DFT results

Crystal; Space group; System; Theory; Result; expt.
α-MoB2; -; under 15 GPa pressure; PET-OMAD-S (machine-learned potential); "minimum optical phonon frequency ω_min at the Γ point (imaginary modes negative) 357.1 cm-1; directionally averaged linear coefficient of thermal expansion (CTE) at 300 K 8.835 10⁻⁶/K; Grüneisen coefficient at a temperature of 300 K 2.693; isobaric heat capacity at 300 K 49.86 J/(mol K); entropy S at T = 298.15 K 43.20 J/(mol K)"; MoB2 (AlB2 type, P6/mmm) at ambient pressure: linear thermal expansion coefficient 7.7 10⁻⁶/K
tetragonal Sc3AlN4 (scandium aluminum nitride); I4/mmm; -; PET-OMAD-S (machine-learned potential); "minimum optical phonon frequency ω_min at the Γ point (imaginary modes negative) 103.2 cm-1; directionally averaged linear coefficient of thermal expansion (CTE) at 300 K 12.23 10⁻⁶/K; in-plane (⊥ c) coefficient of linear thermal expansion at 300 K 15.21 10⁻⁶/K; linear thermal expansivity along c at 300 K 6.268 10⁻⁶/K; Grüneisen coefficient at a temperature of 300 K 2.670; isobaric heat capacity at 300 K 153.60 J/(mol K)"; -
tetragonal B3N2As; I-4m2; -; PET-OMAD-S (machine-learned potential); "minimum optical phonon frequency ω_min at the Γ point (imaginary modes negative) 277.6 cm-1; directionally averaged linear coefficient of thermal expansion (CTE) at 300 K 3.425 10⁻⁶/K; in-plane (⊥ c) coefficient of linear thermal expansion at 300 K 5.313 10⁻⁶/K; linear thermal expansivity along c at 300 K -0.351 10⁻⁶/K; Grüneisen coefficient at a temperature of 300 K 0.963; isobaric heat capacity at 300 K 77.52 J/(mol K)"; -
omega-phase Ti; -; under 12 GPa pressure; GGA-PBEsol; "minimum optical phonon frequency ω_min at the Γ point (imaginary modes negative) 141.2 cm-1; directionally averaged linear coefficient of thermal expansion (CTE) at 300 K 5.547 10⁻⁶/K; in-plane (⊥ c) coefficient of linear thermal expansion at 300 K 7.471 10⁻⁶/K; linear thermal expansivity along c at 300 K 1.697 10⁻⁶/K; Grüneisen coefficient at a temperature of 300 K 1.025; isobaric heat capacity at 300 K 23.60 J/(mol K)"; "Ti (P6/mmm) at ambient pressure: linear thermal expansion coefficient 8.36 10⁻⁶/K (polycrystal, 300 K, X-ray diffraction), linear thermal expansion coefficient 8.44 10⁻⁶/K (polycrystal, in the basal plane, 300 K, X-ray diffraction), linear thermal expansion coefficient 8.25 10⁻⁶/K (polycrystal, along c, 300 K, X-ray diffraction); Ti (P63/mmc) at ambient pressure: Grüneisen parameter 1.15 (295 K, from tabulated expansion); Ti (hcp, P63/mmc) at ambient pressure: heat capacity 25 J/(mol K) (300 K)"